Calculated properties

Compound  Symmetry  System  Theory  Remark  Result  observed
La2Pt5Ga4  Fmmm  -  r2SCAN meta-GGA  -  nearest neighbours (Pt–Ga) 2.51 Å; nearest neighbours (La–Ga) 3.23 Å  -
Ba2Au4Ga3Si  P-4m2  -  r2SCAN meta-GGA  -  states at the Fermi level 0.55 per eV per atom  -
TiSi2(010) [Fddd] grown on AlSb(110)  -  -  r²SCAN+rVV10  this method failed a lab check: work of separation  work of separation 1.38 J/m²  -
Y2W3Si4  P21/c  -  r2SCAN meta-GGA  metallic, and in good metals electrons carry most of the heat  bulk over shear modulus 1.61; longitudinal sound speed 5.88 km/s; transverse sound speed 3.43 km/s; mean sound speed 3.80 km/s; Debye temperature 443 K; minimum lattice thermal conductivity 1.1 W/(m K)  -
HgS  Fm-3m  on the lattice of PbS  HSE06 hybrid DFT  -  theoretical band gap 0.00 eV  unstrained HgS (hexagonal, P3121): band gap = 2.0 eV (300 K)
AgGaSe2  P42/m  -  DFT-LDA  -  theoretical smallest direct gap 2.238 eV  AgGaSe2 (I-42d): band gap = 1.8 eV (powder, optical band gap)
ordered AlGe0.75Si0.25SbO6(100) slab  Pmm2  -  r²SCAN+rVV10  -  surface semilocal ionisation energy 8.33 eV; surface semilocal electron affinity 5.36 eV  -
ScPt2Cd  P4/mmm  -  MACE-MPA-0 (machine-learned potential)  -  lowest optical phonon at the zone centre (negative if imaginary) 89.17 cm⁻¹  -
Cu2HgSnSe2S2  C2  -  r²SCAN + SOC  The undoped crystal's own electrons and holes change the coefficient by 10 μV/K or more up to 10¹⁹ per cm³ at 300 K, up to 10²⁰ at 600 K and up to 10²⁰ at 900 K, and the second set's often at heavier doping and lower temperature too. Those values, of which some even have their sign reversed, hang on the gap, and on giving electrons and holes the same relaxation time. r2SCAN can close a real gap. HSE06 gives these bands a gap of 0.49 eV  undoped conductivity over relaxation time (best conducting, 300 K) 0.95 ×10¹⁸ per Ω m s; undoped conductivity over relaxation time (best conducting, 600 K) 2.5 ×10¹⁸ per Ω m s; undoped conductivity over relaxation time (best conducting, 900 K) 4.5 ×10¹⁸ per Ω m s; undoped conductivity over relaxation time (second, 300 K) 0.74 ×10¹⁸ per Ω m s; undoped conductivity over relaxation time (second, 600 K) 2.1 ×10¹⁸ per Ω m s; undoped conductivity over relaxation time (second, 900 K) 4.1 ×10¹⁸ per Ω m s  -
Zr6AuIn  Pm-3  -  r2SCAN meta-GGA  -  superconducting gap 0.088 meV; London penetration depth 74 nm; coherence length 510 nm; Sommerfeld coefficient with phonon enhancement 24 mJ/(K² mol of formula units); states of both spins at Fermi level 0.87 per eV per atom; plasma energy 3.2 eV  -
K2TeI2Br2  P42/mnm  -  DFT (PBEsol)  doubtful  hole mass (harmonic mean over directions) 2.675 m_e  -
PdZrSe2  P21/c  -  r²SCAN+rVV10  -  mean Bader charge (Pd) -0.35 e; mean Bader charge (Zr) 1.89 e; mean Bader charge (Se) -0.77 e  -
MgCd3Te4  Amm2  Mg on Cd's site, site 4e at 0.5 0.25 0.25, in the growth that favours it most  r²SCAN+rVV10 with HSE06 band edges  -  formation energy with Fermi level in mid gap 0.00 eV  -
KNd2NbO6  P21/c  -  HSE06 hybrid DFT  4f levels left out  theoretical least direct gap 5.22 eV; theoretical band gap with spin-orbit coupling 5.15 eV  -
CaCu2Al4  Pnma  -  r2SCAN meta-GGA  -  mean Bader basin volume (Ca) 14.6 Å³; mean Bader basin volume (Cu) 26.4 Å³; mean Bader basin volume (Al) 13.5 Å³  -
Ra2SrUO6  P21/c  -  r²SCAN shifted to the HSE06 gap + SOC  -  refractive index at 589 nm (along b) 1.96; refractive index at 589 nm (at 46° from c) 1.96; refractive index at 589 nm (at 11° from a) 1.97  -
CaPtAl2  R3m  -  r2SCAN meta-GGA  -  interband ε2 (0.5 eV) 13; interband ε2 (0.75 eV) 34; interband ε2 (1 eV) 25; interband ε2 (1.25 eV) 17; interband ε2 (1.5 eV) 11; interband ε2 (2 eV) 11  -
In0.1875Al0.8125As/In0.5Ga0.5As0.5625P0.4375 on InP(001)  -  -  HSE06 + SOC  -  electron barrier from the first layer into the second -0.543 eV; hole barrier from the first layer into the second -0.227 eV; theoretical first layer's gap 1.753 eV; theoretical second layer's gap 0.983 eV  -
SrMg4Au5  P4/mmm  -  r2SCAN meta-GGA  -  resistivity times mean free path along worst axis 20.8 ×10⁻¹⁶ Ω m²  -
Ba2CeTcO6  Fm-3m  -  HSE06 hybrid DFT  -  theoretical least direct gap 2.50 eV  -
MgCdAl4O8  F-43m  -  r2SCAN meta-GGA  -  lowest optical phonon at the zone centre (negative if imaginary) 166.8 cm⁻¹  -
ordered Ba0.75Ca0.25O  Cmmm  -  SOGGA  -  lowest optical phonon at the zone centre (negative if imaginary) -113.8 cm⁻¹; mean electronic relative permittivity 4.320; long-wavelength refractive index (mean over directions) 2.079  -
CsRbThCl6  P-31c  -  r²SCAN+rVV10  -  field gradient Vzz (Cl) 2.74 ×10²¹ V/m²; field gradient's asymmetry (Cl) 0.31; quadrupole coupling size (Cl) 5.40 MHz; highest NQR line (Cl) 2.75 MHz  -
Ca2Pd3Sb2  C2/m  -  r2SCAN meta-GGA  -  colour CIELAB (L*) 72; colour CIELAB (a*) 3; colour CIELAB (b*) 3; colour CIELAB (C*) 4  -
Sr3BiMn2Ti2O12  C2/m  -  r²SCAN+U  -  electron effective mass 2.70 m_e  -
Li2CdSiO4  Pmn21  -  r2SCAN meta-GGA  -  electron mass (along a) 0.37 m_e; electron mass (along c) 0.46 m_e; electron mass (along b) 0.50 m_e  -
Ba2Cu2FeF11  P32  -  r²SCAN+U  -  energy above hull 2 meV/atom; density 4.96 g/cm³  -
LaFeGe2  Cmmm  -  r²SCAN + SOC  -  orbital moments (spins along c, Fe) 0.067 μB  -
Sc3MgRu2  P4/mmm  -  r2SCAN meta-GGA  -  percent change of axes for 1 percent of volume (a) 0.18; percent change of axes for 1 percent of volume (c) 0.64  -
Cs23Ti12O35  P1  -  r²SCAN+U  -  formation energy -2.58 eV/atom  -
PrCuCd  P-62m  -  r2SCAN meta-GGA  -  colour CIELAB (L*) 80; colour CIELAB (a*) -3; colour CIELAB (b*) 6; colour CIELAB (C*) 7  -
CaCu4As2  R-3m  electrons  HSE06 + SOC  -  highest power factor over relaxation time (300 K) 2.6 ×10¹⁰ W/(m K² s); highest power factor over relaxation time (600 K) 7.7 ×10¹⁰ W/(m K² s); highest power factor over relaxation time (900 K) 12 ×10¹⁰ W/(m K² s)  -